{"compound": "Pm-3m HfRu(110) on P63mc Al4SiC4(10-10)", "method": "r2SCAN+rVV10", "minimum interfacial distance [Å]": 2.18, "interface dipole barrier [eV]": 0.487}
{"compound": "ordered Sr₀.₅Ca₀.₅I₂", "space_group": "No. 10", "method": "SevenNet-0+D3(BJ) (machine-learned potential)", "lowest optical-branch frequency at the BZ center (negative for an imaginary mode) [1/cm]": 33.86}
{"compound": "Rb₂BaPb₂S₄", "space_group": "No. 12", "method": "r2SCAN+rVV10", "atomic volume [Å3/atom]": 32.4}
{"compound": "cristobalite-like GeSe2", "space_group": "I-42d", "system": "Se vacancy", "method": "hybrid DFT (HSE06)", "E(2+/0) - E_VBM [eV]": 0.33, "E_CBM - E(2+/0) [eV]": 2.13, "acceptor ionization energy (0/-) [eV]": 1.58, "E_CBM - E(0/-) [eV]": 0.88, "E(-/2-) - E_VBM [eV]": 1.65, "E_CBM - E(-/2-) [eV]": 0.81}
{"compound": "laurite (RuS₂)", "system": "at a temperature of 600 K", "method": "DFT (r2SCAN)", "median mean free path of heat-carrying phonons [nm]": 43, "median heat-carrier speed [km s⁻¹]": 4.1, "median lifetime of heat-carrying phonons [ps]": 9.7}
{"compound": "Ag₃Hf₂F₁₄", "space_group": "No. 2", "method": "DFT (r2SCAN)", "m_e* (36° from a*) [m₀]": 1.8, "electron effective mass at 36° from the b axis [m₀]": 12, "electron effective mass perpendicular to the ab plane [m₀]": 44}
{"compound": "ordered BeGe₀.₅Si₀.₅N₂", "space_group": "No. 26", "method": "evGW0 from r2SCAN", "E_g^dir (evGW₀) [eV]": 6.25}
{"compound": "paramontroseite VO₂", "space_group": "No. 62", "method": "r2SCAN+U", "vibrational Helmholtz free energy at 50 K [meV atom⁻¹]": 75, "vibrational Helmholtz free energy at 100 K [meV atom⁻¹]": 75, "vibrational Helmholtz free energy at 200 K [meV atom⁻¹]": 69, "vibrational Helmholtz free energy at 298 K [meV atom⁻¹]": 56, "vibrational Helmholtz free energy at 600 K [meV atom⁻¹]": -16, "vibrational Helmholtz free energy at 1000 K [meV atom⁻¹]": -167}
{"compound": "RbCmO₂", "space_group": "No. 166", "method": "DFT (r2SCAN)", "valence-band separation E_v1 − E_v2 within the VBM spin channel [eV]": 0.00}
{"compound": "Rb₂Ce₂CdSe₆", "space_group": "No. 12", "method": "r2SCAN+rVV10", "centroid of the occupied Cd 4d PDOS (E_VBM = 0) [eV]": -7.54, "n(Se 4p) per atom summed over filled states": 4.7, "centroid of the occupied Se 4p PDOS (E_VBM = 0) [eV]": -1.21}
{"compound": "GdAl₂Si₂", "space_group": "No. 164", "system": "(101̄1) surface plane, Al termination above Si", "method": "DFT (r2SCAN)", "Gd magnetic moment (topmost sites, within atomic spheres) [Bohr magnetons]": 7.08}
{"compound": "VFe₄Ga", "space_group": "No. 65", "method": "DFT (r2SCAN)", "L* (CIELAB colour)": 79, "a* coordinate in CIELAB color space": 1, "yellowness (b*)": 0.00, "CIELAB chroma C*": 1}
{"compound": "Mn3InGaAs4", "space_group": "P21/m", "method": "r2SCAN+rVV10", "atomic volume [Å3/atom]": 19.4}
{"compound": "Al2PbZrO6", "space_group": "R3", "method": "hybrid DFT (HSE06)", "calculated bandgap [eV]": 4.33}
{"compound": "6H-ZnSe", "space_group": "P63mc", "method": "r2SCAN shifted to the HSE06 gap", "n(E ⊥ c) at 589 nm": 2.62, "refractive index n_c at 589 nm": 2.63, "lab value": "ZnSe (F-43m): refractive index = 2.66 (at 588 nm), refractive index = 2.4 (infrared)"}
{"compound": "Li3SbO4", "space_group": "I4/mmm", "method": "mBEEF", "atomic volume [Å3/atom]": 9.1, "lab value": "Li3SbO4 (P2/c): volume = 9.49 Å³/atom (293 K, diffraction)"}
{"compound": "Y₃NTe₃", "space_group": "No. 14", "method": "AMSET without the carriers' screening of phonons (r2SCAN's bands fitted to HSE06's, with spin-orbit coupling)", "μ_h (AMSET, 600 K) [cm²/(V s)]": 19, "p-type PF_max (AMSET, 600 K) [μW/(cm K²)]": 3.1, "thermoelectric power from AMSET for 10¹⁹ holes/cm³ at 600 K [uV/K]": 276, "figure of merit zT at 600 K and optimal hole doping, using an assumed value of κ_l": 0.16, "second-best-axis μ_p at 600 K computed with AMSET [cm²/(V s)]": 14, "Fröhlich scattering rate for holes in the pristine material at 600 K [per ps]": 185.8}
{"compound": "ScHfFe4", "space_group": "F-43m", "method": "DFT (r2SCAN)", "single-crystal elastic constant C11 [GPa]": 232, "single-crystal elastic constant C12 [GPa]": 90.7, "single-crystal elastic constant C44 [GPa]": 96.4}
{"compound": "Np₂S₃", "space_group": "No. 62", "system": "237Np Mössbauer spectrum", "method": "DFT (r2SCAN)", "⟨δ⟩ relative to NpAl₂ [mm/s]": 24}
{"compound": "Bi₂AuO₅", "space_group": "No. 130", "method": "DFT (r2SCAN)", "spectral reflectance R(λ) at 450 nm [%]": 20, "spectral reflectance R(λ) at 550 nm [%]": 20, "spectral reflectance R(λ) at 633 nm [%]": 20, "spectral reflectance R(λ) at 650 nm [%]": 20}
{"compound": "HfRuGa", "space_group": "No. 189", "method": "DFT (r2SCAN)", "atomic volume [Å3/atom]": 16.1}
{"compound": "CsIn(HPO₄)₂", "space_group": "No. 2", "method": "DFT (r2SCAN)", "highest polar longitudinal optical phonon frequency [1/cm]": 3271}
{"compound": "CaBi₂F₈", "space_group": "No. 139", "system": "(101) surface plane, thickness t = 10.0 Å", "method": "hybrid DFT (HSE06)", "surface electron affinity χ [eV]": 2.96}
{"compound": "NaRa4B3N6", "space_group": "Im-3m", "method": "r2SCAN shifted to the HSE06 gap", "direct optical absorption coefficient α at λ = 589 nm [per μm]": 0.00, "ideal PCE at 0.5 μm absorber thickness (direct transitions only) [%]": 0.1}
{"compound": "CsBaP₃", "space_group": "No. 12", "method": "r2SCAN+rVV10 shifted to the HSE06 gap", "RI (long-wavelength limit)": 2.65, "optical permittivity ε_opt": 7.00, "n at 589 nm": 2.97, "birefringence in the long-wavelength limit": 0.239, "Δn at 589 nm": 0.307, "optical absorption edge at 1 μm⁻¹ (direct transitions only) [eV]": 1.48}
{"compound": "anorthite (CaAl₂Si₂O₈)", "space_group": "No. 2", "method": "r2SCAN shifted to the HSE06 gap", "refractive index n for 589 nm light polarised at 24° to the c axis": 1.57, "n(589 nm) at 3° from the b axis": 1.58, "n(589 nm) at 18° from the a axis": 1.59}
{"compound": "tetragonal MgSiAs₂(100) with a chalcopyrite MgGeP₂(100) overlayer, lattice match 2", "method": "r2SCAN+rVV10", "remark": "not checked against measurements", "barrier height for holes going from MgGeP₂ to MgSiAs₂ [eV]": -0.22, "barrier height for electrons going from MgSiAs₂ to MgGeP₂ [eV]": 0.02}
{"compound": "Li₂MgBr₄", "space_group": "No. 65", "method": "hybrid DFT (HSE06)", "lowest optical-branch frequency at the BZ center (negative for an imaginary mode) [1/cm]": 60.47}
{"compound": "ordered BaMg₀.₅Zn₀.₅Sb₂", "space_group": "No. 119", "method": "r2SCAN+rVV10", "density [g/cm3]": 5.74}
{"compound": "Pd10MgZn", "space_group": "C2/m", "method": "DFT (r2SCAN)", "density [g/cm3]": 10.75, "average nearest-neighbor distance ⟨d_NN⟩ [Å]": 2.735, "a [Å]": 9.123, "length of lattice vector b [Å]": 8.293, "c-axis length [Å]": 4.783, "β angle of the conventional unit cell [°]": 99.76}
{"compound": "P-Ti₃AlC", "system": "dilute solid solution of tellurium", "method": "DFT (r2SCAN)", "remark": "it replaces Al", "ΔH_sol at saturation [eV]": 1.77, "volume change [Å³ per solute atom]": 3.2, "E_bind of the solute with its most strongly bound neighboring vacancy [eV]": 0.91}
{"compound": "Ba₃PdAu₃", "space_group": "No. 44", "method": "DFT (r2SCAN)", "volume-normalised absorption cross-section of a small spherical particle in water over 400–700 nm [μm²/μm³]": 23, "volume-normalised absorption cross-section of a small spherical particle in water over 700–1350 nm [μm²/μm³]": 11}